Volume: theory against experiment

LiV2O4 (Fd-3m). Calculations give 11.05 Å³/atom with MACE-MPA-0 (machine-learned potential), 10.72 Å³/atom with CHGNet 0.3.0 (machine-learned potential), 9.635 Å³/atom with DFT-PBEsol, 9.88 Å³/atom with DFT-r2SCAN and 9.98 Å³/atom with r2SCAN+U. Measurements give 10.00 Å³/atom (295 K, diffraction).

SrCu5 (P6/mmm). Calculations give 16.26 Å³/atom with DFT-PBE. Experiment gives 16.21 Å³/atom (diffraction).

C5H7Br3N2 (P21/c). Calculations give 12.64 Å³/atom with r2SCAN+rVV10. In the lab it is 12.98 Å³/atom (150 K, diffraction).

β-U3O8. Calculations give 15.24 Å³/atom with r2SCAN+rVV10, 15.45 Å³/atom with r2SCAN+U, 15 Å³/atom with DFT-PBEsol, 15.38 Å³/atom with DFT-r2SCAN and 16.06 Å³/atom with rVV10+U. Experiment gives 15.27 Å³/atom (diffraction).

TlC3ON3 (C2/c). Calculations give 15.96 Å³/atom with DFT-r2SCAN. In the lab it is 16.21 Å³/atom (293 K, diffraction).

HfPo (P63/mmc). Calculations give 24.71 Å³/atom with N12, 24.6 Å³/atom with DFT-PBEsol, 25.52 Å³/atom with DFT-HSE06, 25.38 Å³/atom with HISS and 25.38 Å³/atom with DFT-r2SCAN. Experiment gives 23.95 Å³/atom (diffraction).

C12H8Cu3N14O6 (P-1). Calculations give 11.09 Å³/atom with r2SCAN+rVV10. Experiment gives 11.77 Å³/atom (293 K, diffraction).

SrSn (Cmcm). Calculations give 34.88 Å³/atom with DFT-r2SCAN, 32.39 Å³/atom with DFT (LDA), 35.31 Å³/atom with DFT-PBE, 34.91 Å³/atom with DFT-HSE06 and 34.97 Å³/atom with MACE-MPA-0 (machine-learned potential). In the lab it is 34.25 Å³/atom (diffraction).